Simulation summary

Q: What does r²SCAN give for NdNi2Sb2 in P4/nmm?
A: The atomic volume is 19.8 Å³/atom.

Q: What does r2SCAN+rVV10 give for ReCsCl6 in R-3, rhombohedral?
A: The rhenium site moment is 1.25 Bohr magnetons.

Q: What does r²SCAN give for Au3CuCa2Ge4 in P-4m2, tetragonal?
A: The n(Ge 4p) per atom summed over filled states is 3.3 and the occupied Ge 4p band centre relative to E_F is -3.31 eV.

Task: estimate the r²SCAN result for Sn2NiTa6 in P-62m, hexagonal.
Answer: ε_1 at 633 nm 2.8 and absorptive part ε_2 of the complex permittivity for 633 nm light 23

Q: What does SCAN give for anatase-type ZrO2 in I41/amd?
A: The atomic volume is 14.3 Å³/atom.
In the lab, ZrO2 (P21/c) shows a volume of 11.72 Å³/atom (diffraction).

Task: estimate the r2SCAN+rVV10 result for ordered Mg0.4Hg0.2Zn0.4Se in I-4m2, tetragonal.
Answer: V_zz at the Mg nucleus -0.21 ×10²¹ V/m², magnesium electric field gradient (EFG) asymmetry parameter 0.85, size of the Mg NMR quadrupolar coupling C_Q 1.00 MHz, frequency of the uppermost Mg NQR line 0.272 MHz, V_zz at the Zn nucleus 1.32 ×10²¹ V/m² and zinc electric field gradient (EFG) asymmetry parameter 0.26

Q: What does r2SCAN with HSE06 band edges give for crystalline TcW on an amorphous ZrO2 substrate, with 4.5 O/nm² at the interface (remark: a learned potential made the glass; doubtful)?
A: The Schottky barrier to the valence band is 3.425 eV.

Task: estimate the r2SCAN+rVV10 shifted to the HSE06 gap result for NaC10NF14 in P-1.
Answer: long-wavelength refractive index 1.56, high-frequency relative permittivity 2.44, real refractive index (589 nm) 1.58, optical anisotropy Δn in the long-wavelength limit 0.222, 589 nm birefringence 0.247 and Abbe coefficient 37